{"compound": "SrGaAlS4", "space_group": "P4/nbm", "system": "Ga vacancy", "method": "r2SCAN with HSE06 band edges", "remark": "further charges may be stable", "zero-phonon line for hole capture in charge state 0 [eV]": 2.04, "Franck–Condon shift for hole capture at charge 0 [eV]": 1.75, "average vibrational quantum for hole capture by a center of charge 0 [meV]": 13, "lower limit of the Huang-Rhys parameter for hole capture at q = 0": 139.6, "classical NMP hole-capture barrier (initial charge state 0) [eV]": 0.01}
{"compound": "CsRbFeI4", "space_group": "P-1", "method": "r2SCAN+U+rVV10", "magnitude of the Fe spin magnetic moment with spin-orbit coupling [μB]": 3.57}
{"compound": "ZrPd5", "space_group": "C2/m", "method": "r2SCAN", "elastic tensor component C44 [GPa]": 92.4, "elastic tensor component C55 [GPa]": 62.7, "elastic tensor component C66 [GPa]": 87.0, "elastic tensor component C15 [GPa]": 21.4, "elastic tensor component C25 [GPa]": 1.3, "elastic tensor component C35 [GPa]": -25.7}
{"compound": "Ti6TaMoGe4", "space_group": "C2/m", "method": "r2SCAN", "lowest Γ-point phonon frequency excluding acoustic modes (imaginary reported as negative) [cm⁻¹]": 97.90}
{"compound": "fluorite-type lanthanum dihydride", "method": "r2SCAN", "unscreened Drude ħω_p [eV]": 3.97, "lowest volume plasmon energy Ep [eV]": 1.34, "interband absorption onset energy [eV]": 1.57, "width of the transparency window above the plasmon [eV]": 0.24, "fraction of incident sunlight absorbed by an opaque specimen [%]": 59, "T_lum (film thickness 10 nm) [%]": 58, "expt.": "LaH2 (Fm-3m): plasma energy 3.88 eV (film, ellipsometry)"}
{"compound": "Sr5P8", "space_group": "C2/m", "system": "substitutional C impurity at the P site, 4i position, fractional coordinates 0.29, 0, 0.74", "method": "HSE06", "(2+/1+) defect level above the top of the valence band [eV]": 0.03, "(2+/1+) defect level below the bottom of the conduction band [eV]": 1.84, "(1+/0) defect level above the top of the valence band [eV]": 0.33, "(1+/0) defect level below the bottom of the conduction band [eV]": 1.54, "(0/1−) defect level above the top of the valence band [eV]": 0.70, "(0/1−) defect level below the bottom of the conduction band [eV]": 1.17}
{"compound": "cubic Cu3TaS4(110) grown on columbite-type CaNb2O6(010)", "method": "r2SCAN+rVV10 with HSE06 band edges", "VBM of the film relative to the substrate [eV]": 3.14, "CBM of the film relative to the substrate [eV]": 0.70}
{"compound": "CaBiRhO6", "space_group": "P-31c", "method": "r2SCAN", "calculated band gap [eV]": 0.00}
{"compound": "Li2InNpO6", "space_group": "R3", "method": "r2SCAN shifted to the HSE06 gap", "static index of refraction (electronic only)": 2.16, "clamped-ion dielectric permittivity ε(∞)": 4.68, "refractive index n (λ = 589 nm)": 2.26, "double refraction at long wavelengths": 0.001, "birefringence at 589 nm": 0.006, "reciprocal dispersive power": 15}
{"compound": "Bi6NpO12", "space_group": "R-3", "method": "HSE06", "calculated band gap [eV]": 3.17}
{"compound": "Ca2Rh2In3", "space_group": "C2/m", "method": "r2SCAN", "electronic DOS at the Fermi energy [per eV per atom]": 0.42}
{"compound": "Ga3NPSb", "space_group": "P3m1", "method": "HSE06", "formation energy per atom [eV atom⁻¹]": -0.02}
{"compound": "MgTi4N5", "space_group": "C2/m", "system": "double counting: following, bands: pbesol, kelvin: 600", "method": "PBEsol+DMFT at 600 K", "magnetic-ion contribution to the states at the poorer edge of the DMFT gap (0 if there is no gap or a wide band sets it) [%]": 0.00}
{"compound": "LaGa2Al2", "space_group": "I4/mmm", "method": "r2SCAN", "volume per atom [Å3/atom]": 20.3}
{"compound": "Hf2RhAs", "space_group": "P21/m", "method": "r2SCAN", "imaginary part of the interband dielectric function at 3 eV": 13, "imaginary part of the interband dielectric function at 5 eV": 12}
{"compound": "CsMgI3 (cesium magnesium iodide)", "space_group": "P63/mmc", "method": "r2SCAN with spin–orbit coupling", "r2SCAN band gap with spin-orbit coupling [eV]": 3.59, "expt.": "band gap 4.8 eV (CsNiCl3 type, approximate value)"}
{"compound": "SrY2RhO6(010) surface", "space_group": "P21/c", "system": "O-terminated, with O, O and Y beneath, from the bulk band edges", "method": "r2SCAN", "conduction band minimum below the vacuum level [eV]": 3.67}
{"compound": "SrPtPuO6", "space_group": "P-31c", "method": "r2SCAN", "Pu local moment [μB]": 2.14, "O local moment [μB]": -0.08}
{"compound": "cubic CoAl(110) deposited on tetragonal Ga2AsP(100) [zincblende (110)], lattice match 3", "method": "r2SCAN+rVV10", "remark": "this method failed a lab check: work of separation", "work of separation [J m-2]": 2.09}
{"compound": "CaPtGeSi2", "space_group": "I4mm", "method": "HISS", "lowest Γ-point phonon frequency excluding acoustic modes (imaginary reported as negative) [cm⁻¹]": 107.8}
{"compound": "Pd3TeSSe4", "space_group": "P3m1", "system": "under biaxial strain of +1.5% in the (0001) plane, other dimensions fixed", "method": "rev-vdW-DF2", "N(E) within ~0.2 eV of EF [states/eV per atom]": 0.454, "E(ε) − E(0) [meV atom⁻¹]": 5.140, "mean in-plane stress σ∥ (positive = tensile) [GPa]": 2.658}
{"compound": "In2ZrCl5F", "space_group": "I4mm", "method": "r2SCAN+rVV10", "formation energy per atom [eV atom⁻¹]": -1.90}
{"compound": "TiNb(PO4)3 (niobium titanium phosphate)", "space_group": "R3c", "method": "r2SCAN", "highest longitudinal piezoelectric constant e [C/m2]": 0.11, "largest longitudinal piezoelectric modulus d [pC/N]": 2.3, "highest piezoelectric d constant for shear deformation [pC/N]": 2.2, "hydrostatic piezoelectric strain coefficient (magnitude) [pC/N]": 1.6, "maximum longitudinal g coefficient [mV m/N]": 21.0, "highest thickness coupling coefficient k_t² [%]": 0.2}
{"compound": "MnAsSe", "space_group": "P21/c", "method": "r2SCAN", "electronic DOS at the Fermi energy [per eV per atom]": 0.23}